First-principles data

Calculations on orthorhombic Bi24V2O41 [P222] with r2SCAN meta-GGA yield a K0 of 56 GPa.

Calculations on monoclinic Sr2Au2In [C2/c] with r2SCAN meta-GGA yield a K0 of 47 GPa.

Calculations on Sc6Sn2O [P-3m1] with r2SCAN meta-GGA yield a K0 of 85 GPa.

Calculations on orthorhombic Ru6Al5As [Immm] with r2SCAN meta-GGA yield a K0 of 226 GPa.

With r2SCAN+rVV10, we obtain for monoclinic HfSnF6 [P2/c] a K0 of 51 GPa.

With r2SCAN meta-GGA, we obtain for SrGa3Ge [I4mm] a K0 of 57 GPa.

With r2SCAN meta-GGA, we obtain for Sc4Ru2CuAl [R-3m] a K0 of 121 GPa.

Calculations on HfTi2Ta3 [P3m1] with r2SCAN meta-GGA yield a K0 of 125 GPa.

Calculations on tetragonal CsRbK4Te2H2 [I4/mmm] with DFT (PBEsol) yield a K0 of 16 GPa.

With r2SCAN meta-GGA, we obtain for tetragonal ordered HgSe0.75S0.25 [P-4m2] a K0 of 49 GPa.

With r2SCAN meta-GGA, we obtain for ε-Cu3Sn [Pmmn] a K0 of 125 GPa. Experimentally, it has a bulk modulus of 113.8 GPa (ultrasonic pulse-echo).

Calculations on triclinic C4H12F2Ga2N2O8P2 [P-1] with r2SCAN+rVV10 yield a K0 of 46 GPa.

With PET-OMat-S (machine-learned potential), we obtain for tetragonal La2Sc2Ge2N [I4/mmm] a K0 of 73 GPa.

Calculations on monoclinic Mg2MnGa2V3O2(PO4)4(OH)F [Pm] with r2SCAN+U yield a K0 of 99 GPa.

Calculations on orthorhombic NiPt3Cu4 [Immm] with r2SCAN meta-GGA yield a K0 of 200 GPa.

With r2SCAN meta-GGA, we obtain for tetragonal BaZn3Ga [I4mm] a K0 of 50 GPa.